Computed values

Formula & Space group & System & measured & Method & Remark & Result \\
\hline
Cu3Rh3Se8 & R-3m & - & - & r²SCAN & - & electronic density of states at the Fermi level N(E_F) 0.80 per eV per atom \\
CsHSe & P21/m & - & - & PET-OMAD-S (machine-learned potential) & without LO-TO splitting & highest Γ-point phonon frequency 2287 1/cm \\
wurtzite GaN & P63mc & Al on Ga's site next to Si on Ga's site & - & HSE06 & - & net spin moment at charge +1 0 μ_B \\
SbTi2Zr & P42/mmc & - & - & r²SCAN & - & average volume per atom 19 Å³/atom \\
Cr4GeTe8 & F-43m & - & - & r2SCAN+rVV10 & - & first-neighbor distance r(Cr–Te) 2.68 Å; first-neighbor distance r(Ge–Te) 2.68 Å \\
BiGaO6Te & P-31c & - & BiGaO6Te (P312): band gap = 3.49 eV (298 K, UV-vis diffuse reflectance) & HSE06 & - & calculated minimum direct band gap 3.94 eV; calculated band-gap energy (incl. SOC) 3.07 eV; calculated minimum direct band gap with spin-orbit coupling 3.34 eV \\
CuGaSeTe & Cc & N substitutional on Se, under the most favorable growth conditions for the defect & - & r2SCAN+rVV10 with HSE06 band edges & - & defect formation energy at mid-gap 1.70 eV \\
Au4BaSr & P6/mmm & - & - & r²SCAN & - & color coordinate L* 74; CIELAB a* -6; CIELAB b* 10; CIELAB chroma C* 12 \\
amorphous Si43La24Nb19Bi14 oxide & - & - & - & r2SCAN+rVV10 & a learned potential made the glass; this method failed its lab check; its conductivities tend to be low & κ_AF(100 K) 0.326 W/(m·K); κ_AF(150 K) 0.428 W/(m·K); κ_AF(200 K) 0.498 W/(m·K); κ_AF(250 K) 0.547 W/(m·K); κ_AF(400 K) 0.633 W/(m·K); κ_AF(500 K) 0.663 W/(m·K) \\
CoO7SeW & P21/c & - & - & r2SCAN+U+rVV10 & - & formation enthalpy -1.4 eV atom⁻¹ \\
C16 NiZr2 & - & - & C11 = 159 GPa (CuAl2 (C16) type), C12 = 134 GPa (CuAl2 (C16) type), C13 = 85.7 GPa (single crystal, 293 K); NiZr2 (I4/mcm): Young's modulus = 76.82 GPa (polycrystal, film, nanoindentation) & BEEF-vdW & - & orientation-averaged shear modulus G 19.4 GPa; orientation-averaged Young's modulus 55.1 GPa; orientation-averaged Poisson's ratio 0.422; C11 158 GPa; C12 123 GPa; C13 87.8 GPa \\
Cd2S2TeZn & I-4m2 & - & - & HSE06 & - & calculated direct band gap 1.520 eV \\
Cl6SnZn & R-3 & - & - & DSH & - & calculated direct band gap 4.127 eV \\
Ir2Si2Y3 & Cmcm & - & - & r²SCAN & - & ε_2^inter(3 eV) 12; ε_2^inter(5 eV) 8.1 \\
Pt3Te4(0001)/Zr5Te4(100) interface & - & - & - & r2SCAN+rVV10 & - & work of separation per unit area 0.485 J/m²; d_min (film–substrate) 3.05 Å; contact potential V_c 1.28 eV \\
Mg4PdRh & P4/mmm & - & - & HSE06 & - & average volume per atom 17 Å³/atom \\
Ca2GeNi2 & Fdd2 & - & - & r²SCAN & - & worst-axis ρ_0λ 76.8 ×10⁻¹⁶ Ω m² \\
AuC2Sc4Zn & P-6m2 & - & - & r²SCAN & - & average QTAIM charge of Sc 1.65 e; average QTAIM charge of Au -1.17 e; average QTAIM charge of Zn -1.00 e; average QTAIM charge of C -2.22 e \\
GeMnRu & P-62m & - & - & r²SCAN & - & worst-axis ρ_0λ 35.1 ×10⁻¹⁶ Ω m²; spin polarisation of the current 31 % \\
AgGdTe2 & P-421m & - & - & r2SCAN+rVV10 & - & single-crystal elastic constant C11 67.1 GPa; single-crystal elastic constant C12 32.5 GPa; single-crystal elastic constant C13 36.2 GPa; single-crystal elastic constant C33 61.1 GPa; single-crystal elastic constant C44 25.2 GPa; single-crystal elastic constant C66 37.9 GPa \\
CdGeK2 & Cmcm & at 1 GPa & - & HSE06 & - & cell parameter a 10.40 Å; unit cell dimension b 8.074 Å; length of lattice vector c 6.233 Å; density 3.340 g cm⁻³; mean nearest-neighbour distance 3.074 Å; shortest bond length from K to its first coordination sphere 3.542 Å \\
GaPt2Ti & Pmmn & - & - & r²SCAN & - & volume-normalized absorption cross section of a small nanosphere in water (400–700 nm) 11 μm²/μm³; volume-normalized absorption cross section of a small nanosphere in water (700–1350 nm) 4.5 μm²/μm³ \\
Cs3Rb5Se4 & Pm & - & - & HISS+SOC & - & calculated E_gap 2.9 eV \\
CdMgSe2 & Pmc21 & holes & - & HSE06 + spin-orbit coupling & - & thermoelectric power at 900 K and a carrier density of 1e+18 cm⁻³ 704 μV/K; thermoelectric power at 900 K and a carrier density of 1e+19 cm⁻³ 506 μV/K; thermoelectric power at 900 K and a carrier density of 1e+20 cm⁻³ 311 μV/K; thermoelectric power at 900 K and a carrier density of 1e+21 cm⁻³ 138 μV/K \\